Calculated properties

2H-molybdenum ditelluride, -0.75% biaxial strain parallel to (11-20)
functional: HISS
calculated band gap: 1.18 eV
expt.: unstrained MoTe2 (P63/mmc): band gap 1.0 eV (indirect, bulk)

Na3Ca2RuO6 [C2/m]
functional: DFT (r2SCAN)
calculated band gap: 1.68 eV

C6H9ClN2O6S [P21]
functional: r2SCAN+rVV10
density-of-states mass of conduction electrons: 2.9 m0
electron effective density of states (Nc) at 300 K: 1.2e+20 per cm³
CB1–CB2 separation: 0.00 eV
hole effective mass: 2.9 m0
hole DOS mass m_dh: 3.9 m0
N_v at 300 K: 1.9e+20 per cm³

Be3Zn5S8 [P3m1]
functional: DFT (PBEsol)
atomic volume: 17.3 Å³ per atom

Cs4Ag2BiSb [Amm2]
functional: r2SCAN+rVV10
energy above hull (E_hull): 0.0 meV atom⁻¹
cohesive energy per atom: 2.31 eV per atom
mass density: 5.37 g/cm³
formation energy with SOC: -0.460 eV per atom

Cd6InSb4I3 [Fm-3m], (111) surface
functional: r2SCAN+rVV10
surface ionization energy: 5.61 eV

Ca5Ge2P6 [Pbam]
functional: DFT (r2SCAN)
mean phonon frequency ⟨ω⟩ for Ca atoms: 173 1/cm
mean phonon frequency ⟨ω⟩ for Ge atoms: 174 1/cm
mean phonon frequency ⟨ω⟩ for P atoms: 238 1/cm

HfNiCu [Cmmm]
functional: DFT (r2SCAN)
ρλ figure of merit along the worst transport axis: 19.4 ×10⁻¹⁶ Ω m²

NaCl (100) (Fm-3m)/SrMoO4 (001) (I41/a) junction
functional: r2SCAN+rVV10
work of separation W_sep: 0.595 J m-2
shortest interatomic distance across the interface: 2.30 Å
interfacial dipole energy: -0.415 eV

ordered ZnGa0.8Al0.2 [Pmmn]
functional: DFT (r2SCAN)
free-carrier plasma frequency: 6.18 eV
rms Fermi velocity ⟨v_F²⟩^(1/2): 9.37 ×10⁵ m/s
product of electrical resistivity ρ and carrier mean free path λ: 12.9 ×10⁻¹⁶ Ω m²
lowest free-carrier plasma energy: 5.66 eV
ħω_p (max): 7.06 eV
ρ_0λ along the best axis: 10.4 ×10⁻¹⁶ Ω m²

CsIr2As2 [I4/mmm], spin-orbit: if heavy
functional: Ziman's formula (on r2SCAN's electron-phonon coupling, with PBEsol's spin-orbit correction)
relative increase in electron-phonon resistivity with temperature at 300 K in r²SCAN (spin-orbit correction included, if any): 0.355 % per K

SiO2(amorphous)/HfO2(largely crystalline) with a layer of 50% Ba–50% Mg mixed oxide containing 10.9×10¹⁴ cations/cm²
functional: DFT (r2SCAN)
remark: a learned potential made the glass; this method failed its lab check
shift in threshold voltage: -1.386 V
extra thickness: 3.462 Å
excess energy per cation over the crystalline oxide: -0.653 eV

amorphous N-Si (42.9 at.% Si, balance N), P on the Si site, mean across sites
functional: DFT (r2SCAN)
remark: the same calculation in HSE06 failed its lab check in oxides; a learned potential made the glass
ε(0/1+) − E_v: 2.02 eV
ε(1−/0) − E_v: 2.12 eV
ε(1−/1+) − E_v: 2.07 eV

Fm-3m Rh(100) on Pnma PtGe(001)
functional: r2SCAN+rVV10
work of separation W_sep: 3.79 J m-2
shortest interatomic distance across the interface: 2.35 Å
Φ(Rh) − Φ(PtGe): 0.392 eV

Gd5V2O12 [C2]
functional: r2SCAN+U
mean phonon frequency ⟨ω⟩ for Gd atoms: 139 1/cm
mean phonon frequency ⟨ω⟩ for V atoms: 327 1/cm
mean phonon frequency ⟨ω⟩ for O atoms: 417 1/cm

Ca2InGa2GeSi2O12F [P21/m], permittivity: HSE06
functional: an optimally tuned hybrid with spin-orbit coupling and HSE06's permittivity
calculated band gap: 6.66 eV

Ag5AuF4 [Cm]
functional: DFT (r2SCAN)
Fröhlich α (holes): 3.38
polaron binding energy for holes: 115 meV
average LO phonon energy: 33 meV

KTbS2 [R-3m], missing S atom
functional: r2SCAN+rVV10 with HSE06 band edges
remark: further charges may be stable
ZPL energy for hole capture by the +1 charge state: 1.81 eV
average phonon energy for hole capture in charge state +1: 22 meV

RaLa2Mn2O7 [I4/mmm]
functional: r2SCAN+U
reflectance dip wavelength: 500 nm
reflectance at the dip: 8 %

Zn3Ru [P63/mmc]
functional: DFT (r2SCAN)
atomic volume: 13.4 Å³ per atom
expt.: Zn3Ru (I4/mmm): volume 13.80 Å³/atom (293 K, diffraction)

Cu8Si [I4/mmm]
functional: DFT (r2SCAN)
average volume of copper atoms by Bader partitioning: 11.3 Å^3
average volume of silicon atoms by Bader partitioning: 13.0 Å^3

ZnAl2Se3S [P1], conduction electrons
functional: r2SCAN + SOC
absolute Seebeck coefficient S(T = 900 K) at doping level N = 1e+18 cm⁻³: -504 μV/K
absolute Seebeck coefficient S(T = 900 K) at doping level N = 1e+19 cm⁻³: -314 μV/K
absolute Seebeck coefficient S(T = 900 K) at doping level N = 1e+20 cm⁻³: -175 μV/K

AgCrTiS4 [P2/m]
functional: r2SCAN shifted to the HSE06 gap
RI at 589 nm (vibration direction 36° from a): 3.24
n (E ∥ b, λ = 589 nm): 3.08
589 nm refractive index for polarization 34° off the c-axis: 3.70

Cd3BeTe4 [P-43m], electrons
functional: HSE06 + SOC
maximum PF/τ at 600 K with a Seebeck coefficient of at least 100 μV/K in magnitude: 3.9 ×10¹⁰ W/(m K² s)
maximum PF/τ at 900 K with a Seebeck coefficient of at least 100 μV/K in magnitude: 8.0 ×10¹⁰ W/(m K² s)

Mg7Zn8AlOF31 [Cmm2]
functional: r2SCAN+rVV10
G: 45 GPa
E-modulus: 119 GPa

Zn2Si [Fm-3m]
functional: hybrid DFT (HSE06)
calculated band gap: 0.00 eV

Fm-3m CeO2(111) on Pmn21 Cu2MgSiSe4(010)
functional: r2SCAN+rVV10 with HSE06 band edges
valence band offset (CeO2 relative to Cu2MgSiSe4): -1.93 eV
conduction band offset (CeO2 relative to Cu2MgSiSe4): -0.57 eV

SrAgSn3 [Cmcm]
functional: DFT (r2SCAN)
Ag 4d orbital occupancy per atom: 9.8
silver 4d band centre (filled states only, Fermi level at zero): -5.42 eV
Sn 5s orbital occupancy per atom: 1.6
tin 5s band centre (filled states only, Fermi level at zero): -7.31 eV
Sn 5p orbital occupancy per atom: 2.9
tin 5p band centre (filled states only, Fermi level at zero): -3.03 eV

Zn3Sb2O8 [P21/c]
functional: r2SCAN+rVV10
net magnetic moment μ: 0.00 μ_B/atom

LiNbCoGa [F-43m]
functional: DFT (r2SCAN)
energy above hull (E_hull): 0.0 meV atom⁻¹
cohesive energy per atom: 4.20 eV per atom
mass density: 7.45 g/cm³

tantalum digermanide (TaGe2) [Pnma]
functional: DFT (r2SCAN)
net magnetic moment μ: 0.00 μ_B/atom

Zn2TaN3 [Cmc21], Ta vacancy
functional: r2SCAN with HSE06 band edges
remark: further charges may be stable
ZPL energy for hole capture by the 0 charge state: 2.31 eV
relaxation energy for hole capture in charge state 0: 0.80 eV
average phonon energy for hole capture in charge state 0: 102 meV
crossing-point barrier for nonradiative multiphonon hole capture by the center in charge state 0: 0.72 eV
luminescence band maximum for radiative capture of a hole by the defect with charge 0: 1.51 eV
photoluminescence linewidth at 300 K for recombination of a valence-band hole with the defect in charge state 0: 0.68 eV